Calculated properties

AsMn2O6 in P42/mnm was studied in r2SCAN+U, where its local magnetic moment on Mn equals 3.09 μB and its local magnetic moment on As equals 0.03 μB. NbZn3Zr4 in P4/mmm was studied in r2SCAN, where its occupation n_4d per Zr atom equals 3.4, its Zr 4d-band center vs. E_F (occupied states) equals -1.52 eV, its occupation n_4d per Nb atom equals 4.4, its Nb 4d-band center vs. E_F (occupied states) equals -1.28 eV, its occupation n_3d per Zn atom equals 9.9 and its Zn 3d-band center vs. E_F (occupied states) equals -7.18 eV. Within r2SCAN, Bi2LiO6Ru in P21/c is found to have a V_zz at the Li nucleus of -0.07 ×10²¹ V/m², a quadrupole asymmetry parameter for lithium of 0.85, an unsigned quadrupole coupling constant (QCC) of Li of 0.068 MHz, a max. NQR freq. (Li) of 0.038 MHz, a V_zz at the Bi nucleus of -9.16 ×10²¹ V/m² and a quadrupole asymmetry parameter for bismuth of 0.59. A Be-for-Al substitution (Be(Al)) in rocksalt AlN (at the allowed chemical potentials that minimize its formation energy) was studied in r2SCAN with HSE06 band edges (remark: further charges may be stable), where its E_f(q = 0, E_F = E_VBM) equals 3.06 eV and its E_f(q = -1, E_F = E_VBM) equals 3.37 eV. MoVW in I4mm was studied in r2SCAN, where its ρλ along the worst axis equals 9.67 ×10⁻¹⁶ Ω m². Within r2SCAN, As2CaMnRu in I-4m2 is found to have a logarithmic derivative of the magnetic moment with respect to volume of 0.59 and a bulk modulus B of 68.2 GPa. Within r2SCAN+rVV10, amorphous Se-Ge-Te (24 at.% Ge and 11 at.% Te, balance Se) (remark: a learned potential made the glass) is found to have a Born effective charge averaged over Ge atoms of 2.38 e, a Born effective charge averaged over Se atoms of -0.97 e and a Born effective charge averaged over Te atoms of 0.60 e. Within r2SCAN, InLi2MnS4 in P2/m is found to have an enthalpy of formation of -1.09 eV atom⁻¹. As2Sc3Se in Immm was studied in r2SCAN, where its plasma frequency along the a axis equals 4.1 eV, its plasma energy ħω_p in the b direction equals 4.3 eV and its plasma frequency ω_p along c equals 4.0 eV. Br4H2NdU in P-6m2 was studied in r2SCAN+rVV10 (remark: 4f levels left out), where its E_above_hull equals 0.0 meV per atom, its mass per unit volume equals 6.09 g/cm3 and its total magnetization excluding 4f moments equals 0.00 μB per formula unit. Within r2SCAN, IrAg2Ga8 in C2/m is found to have a V_zz at the Ag nucleus of 6.17 ×10²¹ V/m² and a quadrupole asymmetry parameter for silver of 0.75. cubic BP(110)/monoclinic Bi2O3(11-1) was studied in r2SCAN+rVV10, where its interface separation energy equals 0.89 J/m2, its shortest interatomic distance across the interface equals 1.42 angstrom and its dipole potential step across the interface equals 1.70 eV. B2MnO4 in C2/c (T/K = 300) was studied in r2SCAN+U, where its cubic anharmonic force as a percentage of the harmonic force at classical thermal displacements equals 11, its 4ph percentage of the scattering rate of heat-carrying modes equals 8 and its coherence contribution to lattice thermal conductivity in percent equals 4. Within r2SCAN, the 189Os Mössbauer spectrum of LiYb2OsO6 in P21/c is found to have an Os Mössbauer isomer shift with respect to the ¹⁸⁹Ir source of -0.46 mm/s. Ni6SiV in P4/mmm was studied in r2SCAN, where its local magnetic moment on V equals 0.37 μB. Within r2SCAN+rVV10 with HSE06 band edges, a missing Ge atom (V(Ge)) in stannite-type CdCu2GeTe4 (at the allowed chemical potentials that minimize its formation energy) (remark: further charges may be stable) is found to have an E_f(q = -4, E_F = E_VBM) of 5.35 eV. N2TaTi in Pmma was studied in HSE06, where its electronic density of states near the Fermi level (within about 0.2 eV) equals 0.333 states/eV per atom. Within r2SCAN+rVV10, Cl4ITl in Fddd is found to have an E_above_hull of 60 meV per atom, a cohesive energy E_c of 2.16 eV atom⁻¹, a mass per unit volume of 4.15 g/cm3 and a formation energy per atom including spin-orbit coupling of -0.621 eV atom⁻¹. MnP-type NiSi was studied in r2SCAN0, where its effective isotropic shear modulus μ equals 102 GPa, its polycrystalline elastic modulus E equals 261 GPa, its polycrystalline Poisson's ratio ν equals 0.277, its elastic stiffness coefficient c11 equals 328 GPa, its elastic stiffness coefficient c12 equals 182 GPa and its elastic stiffness coefficient c13 equals 92.1 GPa. Experiment gives NiSi (Pnma) a Young's modulus of 132 GPa (average for polycrystalline thin film). Within r2SCAN + SOC, conduction electrons in Mg2SSe in R-3m is found to have a Seebeck coefficient at room temperature and a carrier concentration of 1e+18 cm⁻³ of -448 μV K⁻¹, a Seebeck coefficient at room temperature and a carrier concentration of 1e+19 cm⁻³ of -254 μV K⁻¹, a Seebeck coefficient at room temperature and a carrier concentration of 1e+20 cm⁻³ of -93 μV K⁻¹ and a Seebeck coefficient at room temperature and a carrier concentration of 1e+21 cm⁻³ of -23 μV K⁻¹. The (11-20) surface of β-USi2 in P6/mmm (4.0 Å film) was studied in PBEsol, where its E_surf equals 1.58 J/m2. MoNi4Pd3 in I4/mmm was studied in r2SCAN, where its V_zz at the Mo nucleus equals 0.97 ×10²¹ V/m², its quadrupole asymmetry parameter for molybdenum equals 0.00, its unsigned quadrupole coupling constant (QCC) of Mo equals 0.514 MHz, its max. NQR freq. (Mo) equals 0.154 MHz, its V_zz at the Ni nucleus equals -2.60 ×10²¹ V/m² and its quadrupole asymmetry parameter for nickel equals 0.92. AgLa2O in Cmcm was studied in r2SCAN, where its occupation n_2p per O atom equals 4.7 and its O 2p-band center vs. E_F (occupied states) equals -5.07 eV. Ca3Cu4Zn4 in I-43m was studied in r2SCAN (remark: metallic, and in good metals electrons carry most of the heat), where its electron thermal conductivity k_e at room temperature (WF law) equals 30 W/m·K, its Pugh's ductility index (B/G) equals 2.42, its longitudinal sound velocity equals 4.52 km/s, its shear-wave speed c_s equals 2.33 km/s, its Debye sound velocity v_D equals 2.61 km/s, its T_Debye equals 292 K and its lower limit of lattice thermal conductivity equals 0.72 W/m·K. MgHfNi2 in P4/mmm was studied in r2SCAN, where its imaginary part of the interband dielectric function at 3 eV equals 11 and its imaginary part of the interband dielectric function at 5 eV equals 8.4. Within OFR2, Al3Mo2PtW2 in Cmm2 (remark: doubtful: it includes the strain energy of another functional's geometry) is found to have an enthalpy of formation of -0.16 eV atom⁻¹. NbW in Fd-3m was studied in PBEsol+DMFT, where its largest local d moment surviving at long times in the paramagnet equals 0.084 μB, its largest instantaneous d-electron local moment equals 1.710 μB and its mass enhancement m*/m equals 1.051. Within r2SCAN, Ga3NO3 in Pm is found to have an E_above_hull of 71 meV per atom, a cohesive energy E_c of 4.72 eV atom⁻¹ and a mass per unit volume of 5.01 g/cm3. AgGaLa2Rh in P21/m was studied in r2SCAN, where its imaginary part of the interband dielectric function at 0.5 eV equals 75, its imaginary part of the interband dielectric function at 0.75 eV equals 55, its imaginary part of the interband dielectric function at 1 eV equals 39, its imaginary part of the interband dielectric function at 1.25 eV equals 29, its imaginary part of the interband dielectric function at 1.5 eV equals 21 and its imaginary part of the interband dielectric function at 2 eV equals 17. Within PBEsol, alpha-GeTe (+1.8% shear deformation between [11-20] and [1-100]) is found to have a min. optical phonon freq. at Γ (imag. as negative) of 73.91 cm⁻¹, a mean κ_lat (T = 300 K) of 3.884 W/m·K, an in-plane (⊥ c) lattice thermal conductivity at room temperature of 4.247 W/m·K, a κ_L along the c axis at room temperature of 3.157 W/m·K and an isotopically pure lattice thermal conductivity κ_pure at room temperature, averaged over x, y and z of 3.970 W/m·K. Experiment gives GeTe (R3m) a thermal conductivity of 3 W/(m K) (1e+21 carriers per cm³, 300 K, lattice part, pristine, p-type). Experiment gives unstrained GeTe (R3m) a thermal conductivity of 4.4 W/(m K) and a thermal conductivity of 1.75 W/(m K) (polycrystal, 295 K, less the electrons' part, laser flash). a (0001)-oriented La2O2Se surface in P-3m1 (O-terminated, with La beneath, from the bulk band edges) was studied in HSE06, where its conduction band minimum below the vacuum level equals 1.49 eV. Within r2SCAN+U+rVV10, I6MnPb2 in P-31m is found to have an E_above_hull of 13 meV per atom, a mass per unit volume of 5.67 g/cm3 and a formation energy per atom including spin-orbit coupling of -0.694 eV atom⁻¹.